Q: What does GW (G0W0@r2SCAN) give for cubic NaLaRuH6 [F-43m, No. 216]?
A: The calculated smallest direct gap is 3.802 eV.

Task: estimate the r²SCAN result for 2H-LiNbS2 [P63/mmc, No. 194].
Answer: mean Bader basin volume (Li) 3.4 Å³, mean Bader basin volume (Nb) 13.5 Å³ and mean Bader basin volume (S) 23.2 Å³

Q: What does r2SCAN+rVV10 give for I4/mcm Mo2B(211) on I4/mcm Mo5Si3(110)?
A: The work of separation is 4.78 J/m², the shortest distance across is 2.12 Å and the contact potential is 0.21 eV.

Q: What does r2SCAN+rVV10 give for rhombohedral ordered Cs0.125Rb0.375K0.5Br [R-3m, No. 166]?
A: The electrons per atom (filled shells, Br 4p) is 5.8 and the band centre from the valence band top (filled shells, Br 4p) is -0.44 eV.

Q: What does HSE06+D3 give for triclinic SrUO2(SeO3)2 [P-1, No. 2]?
A: The magnetic moment is 0.00 μB/atom.

Task: estimate the r2SCAN+U result for triclinic Fe6Ti4O15 [P-1, No. 2].
Answer: largest atomic moment 3.89 μB, magnetisation 0.00 T and lead of parallel spins over the best other order -84 meV per magnetic atom

Q: What does r²SCAN give for monoclinic Na3BS3 [C2/c, No. 15]?
A: The volume is 20.5 Å³/atom.
Measurements on it find a volume of 20.90 Å³/atom (diffraction).

Q: What does r²SCAN give for tetragonal PdPtAgAl [I4/mmm, No. 139]?
A: The formation energy is -0.68 eV/atom.

Task: estimate the r²SCAN result for Co substituting for Pt (site 5 of 5) in Pt7Cu5 [Pmm2] (14.3% Co).
Answer: lattice constant a 2.715 Å, lattice constant b 8.127 Å, lattice constant c 7.372 Å, mean distance from the doped site to its 12 nearest neighbours 2.667 Å and change in volume per atom -2.109 %

Task: estimate the PBE0 result for tetragonal TlSe (on the r2SCAN+rVV10 structure).
Answer: calculated least direct gap 1.67 eV
Measurements on TlSe (I4/mcm) find a smallest direct gap of 0.99 eV (in the basal plane, polarised optical measurement).

Q: What does r²SCAN give for monoclinic W7Mo5 [C2/m, No. 12]?
A: The calculated band gap is 0.00 eV.

Q: What does r²SCAN give for orthorhombic Mg3Se2Te [Imm2, No. 44]?
A: The calculated band gap is 2.69 eV.